Tb3Co29Si4B10 (P4/nmm, Z = 2, diffraction) | experimental | unit cell volume 985.2 Å³
FeSi2 (tetragonal, P4/mmm, Z = 1) | experimental | unit cell volume 36.94 Å³
K3P (Na3As type, P63/mmc, 8 atoms per cell) | experimental | unit cell volume 281.8 Å³
GeO2 (tetragonal, P42/mnm, Z = 2) | experimental | unit cell volume 55.43 Å³
LaFe4P12 (Im-3, Z = 2, single crystal, 300 K, synchrotron X-ray azimuthal scan) | experimental | unit cell volume 480.7 Å³
C6H11O2N (Pca21, 80 atoms per cell, 293 K, diffraction) | experimental | unit cell volume 685.4 Å³
KIr4O8 (I4/m, 26 atoms per cell, 110 K, diffraction) | experimental | unit cell volume 318.1 Å³
ThGe (Fm-3m, Z = 4, diffraction) | experimental | unit cell volume 219.6 Å³
ZrNi2 (Fd-3m, 24 atoms per cell, diffraction) | experimental | unit cell volume 332.1 Å³
Ba3NiRu2O9 (P63/mmc, Z = 2, 5 K, neutron powder diffraction) | experimental | unit cell volume 399.2 Å³
MgPtF6 (LiSbF6 type, R-3, hexagonal axes, Z = 3) | experimental | unit cell volume 294.2 Å³
NaPrP2S6 (P21/c, 40 atoms per cell, 298 K, diffraction) | experimental | unit cell volume 890.8 Å³
Cs2U2S3O16 (P-421m, Z = 2, 150 K, diffraction) | experimental | unit cell volume 749.6 Å³
CdTe (wurtzite, P63mc, 4 atoms per cell) | experimental | unit cell volume 137.4 Å³
K2UPd3S6 (Fmmm, 96 atoms per cell, 89 K, diffraction) | experimental | unit cell volume 2260 Å³
ZrCuSiP (P4/nmm, 8 atoms per cell) | experimental | unit cell volume 120.2 Å³